Formula	Space group	System	measured	Theory	Result
Ba2H3NO6	P-62m	-	a = 6.907, c = 3.803 Å (150 K, diffraction)	PBEsol	lattice parameter a 6.892 Å; unit-cell edge length c 3.758 Å
ordered Sc0.5Al0.5N	P4/nmm	+1.6% isotropic strain within the (001) plane	-	r2SCAN	lattice parameter a 3.131 Å; unit-cell edge length c 8.356 Å; theoretical density 4.053 g/cm³; mean distance to the closest neighbouring atom 1.988 Å; distance from scandium to the closest atom in its first coordination shell 2.112 Å; longest Sc–X distance (X = first-shell neighbor) 2.314 Å